First-principles data

[r2SCAN+rVV10] hexagonal Hg3PdRb (P6_3/mmc, no. 194): density = 10.02 g/cm³, cohesive energy = 1.74 eV/atom, states at Fermi level = 0.333 per eV per atom
[DFT (r2SCAN)] PbZrW2S6 (P63/m): density = 6.53 g/cm³, cohesive energy = 5.24 eV/atom
[DFT (r2SCAN)] trigonal Mg2N2Sr (P-3m1, no. 164): density = 3.80 g/cm³, energy above competing phases = -30 meV/atom, cohesive energy = 3.83 eV/atom
[DFT (r2SCAN)] Rb2KIrO6 (Fm-3m): density = 4.79 g/cm³, cohesive energy = 3.76 eV/atom
[DFT (r2SCAN)] LiMgSn (F-43m): density = 3.33 g/cm³, cohesive energy = 2.39 eV/atom, states at Fermi level = 0.54 per eV per atom
[DFT (PBE)] cubic CoH6MgNa (F-43m, no. 216): density = 2.57 g/cm³, cohesive energy = 2.59 eV/atom
[r2SCAN+U] monoclinic Cr3Li3O8V (C2/m, no. 12): density = 4.21 g/cm³, energy above competing phases = 48 meV/atom
[DFT (r2SCAN)] LiAu3Pb3Bi (P63mc): density = 11.55 g/cm³, cohesive energy = 2.98 eV/atom, states at Fermi level = 0.38 per eV per atom
[DFT (r2SCAN)] trigonal Ag2CoO2 (P-3m1, no. 164): density = 8.37 g/cm³, energy above competing phases = 9 meV/atom, cohesive energy = 4.02 eV/atom, states at Fermi level = 0.30 per eV per atom
[DFT (PBEsol)] wurtzite indium phosphide (P6_3mc, no. 186): density = 4.770 g/cm³, mean distance to the nearest neighbour = 2.543 Å, lattice constant a = 4.149 Å, lattice constant c = 6.809 Å, mean distance from the P site to its 4 nearest neighbours = 2.545 Å [measured: InP (P63mc): a = 4.142, c = 6.801 Å (nanostructure, X-ray diffraction); InP (cubic, F-43m): density = 4.81 g/cm³ (300 K)]
[r2SCAN+rVV10] ZnGa2Se4 (P21/m): density = 5.30 g/cm³, cohesive energy = 3.33 eV/atom [measured: ZnGa2Se4 (phase not stated): density = 5.21 g/cm³ (defect chalcopyrite structure uncertain)]
[DFT (r2SCAN)] CsGaSe2 (C2/c): density = 4.28 g/cm³, energy above competing phases = 13 meV/atom, cohesive energy = 3.31 eV/atom
[DFT (r2SCAN)] monoclinic Ag4K2S3 (C2/m, no. 12): density = 4.88 g/cm³, energy above competing phases = -2 meV/atom, cohesive energy = 3.06 eV/atom
[DFT (r2SCAN)] hexagonal BiCaCu (P6_3mc, no. 186): density = 6.99 g/cm³, energy above competing phases = 51 meV/atom, cohesive energy = 3.33 eV/atom, states at Fermi level = 0.02 per eV per atom
[DFT (r2SCAN)] tetragonal BaNi2Si2 (I4/mmm, no. 139): density = 5.31 g/cm³, energy above competing phases = 77 meV/atom, cohesive energy = 4.65 eV/atom, states at Fermi level = 0.47 per eV per atom
[DFT (r2SCAN)] orthorhombic O7PVZr (Pca2_1, no. 29): density = 2.89 g/cm³, energy above competing phases = -5 meV/atom, cohesive energy = 6.24 eV/atom
[r2SCAN+rVV10] orthorhombic Au3Rb2Tl (Pmma, no. 51): density = 9.30 g/cm³, energy above competing phases = -25 meV/atom, cohesive energy = 2.86 eV/atom, states at Fermi level = 0.09 per eV per atom
[r2SCAN+rVV10] RbSc2HTe2 (P4/mmm): density = 4.49 g/cm³, energy above competing phases = 26 meV/atom, cohesive energy = 3.92 eV/atom, states at Fermi level = 0.23 per eV per atom
[DFT (r2SCAN)] tetragonal Ga4LiPt2 (P4/mmm, no. 123): density = 10.25 g/cm³, energy above competing phases = 187 meV/atom, cohesive energy = 3.93 eV/atom, states at Fermi level = 0.27 per eV per atom
[r2SCAN+rVV10] hexagonal Na2O6Ta3 (P6_322, no. 182): density = 8.78 g/cm³, energy above competing phases = 74 meV/atom, cohesive energy = 6.63 eV/atom, states at Fermi level = 0.15 per eV per atom
[DFT (PBEsol)] GaInN2 (R-3m): density = 8.030 g/cm³, mean distance to the nearest neighbour = 2.202 Å, lattice constant a = 3.139 Å, lattice constant c = 30.91 Å, mean distance from the In site to its 6 nearest neighbours = 2.286 Å
[DFT (r2SCAN)] tetragonal Tc3Ti (P4/mmm, no. 123): density = 9.77 g/cm³, cohesive energy = 6.15 eV/atom, states at Fermi level = 0.697 per eV per atom
[DFT (r2SCAN)] tetragonal Na2O12P4Sr (P4/nbm, no. 125): density = 3.08 g/cm³, energy above competing phases = -4 meV/atom, cohesive energy = 5.29 eV/atom
[DFT (r2SCAN)] orthorhombic NaPd3Si2 (Imm2, no. 44): density = 6.75 g/cm³, cohesive energy = 4.42 eV/atom, states at Fermi level = 0.20 per eV per atom [measured: density = 6.68 g/cm³ (orthorhombic, directly measured, not X-ray density)]
[r2SCAN+rVV10] rhombohedral ordered MoTe1.5Se0.5 (R3m, no. 160): density = 7.36 g/cm³, energy above competing phases = 11 meV/atom, cohesive energy = 4.11 eV/atom
[DFT (r2SCAN)] MnCo2Ga5 (P42/mmc): density = 7.06 g/cm³, cohesive energy = 3.21 eV/atom, states at Fermi level = 0.49 per eV per atom
[DFT (PBEsol)] monoclinic metaboric acid (P2_1, no. 4): density = 2.66 g/cm³ [measured: HBO2 (I, cubic, P-43n): density = 2.486 g/cm³]
[DFT (r2SCAN)] scotlandite (lead sulfite): density = 6.47 g/cm³, energy above competing phases = 100 meV/atom, cohesive energy = 4.25 eV/atom [measured: density = 6.44 g/cm³ (scotlandite, monoclinic, calculated from X-ray cell)]
[r2SCAN+rVV10] Ba2WS4Cl2 (C2): density = 3.96 g/cm³, energy above competing phases = 92 meV/atom, cohesive energy = 4.88 eV/atom
[r2SCAN+rVV10] Sr4C13P2 (P-3): density = 3.25 g/cm³, energy above competing phases = 8 meV/atom, cohesive energy = 6.48 eV/atom, states at Fermi level = 0.20 per eV per atom
[DFT (r2SCAN)] orthorhombic CuHfSi (Pnma, no. 62): density = 9.98 g/cm³, energy above competing phases = -37 meV/atom, cohesive energy = 5.61 eV/atom, states at Fermi level = 0.39 per eV per atom
[DFT (PBEsol)] K2As4O7 (C2): density = 3.32 g/cm³